r2SCAN+rVV10 run on CsCuZrSe3 (Cmcm, #63) finished: cell volume per atom = 26.3 Å3/atom; vs measured: volume = 26.32 Å³/atom (153 K, diffraction)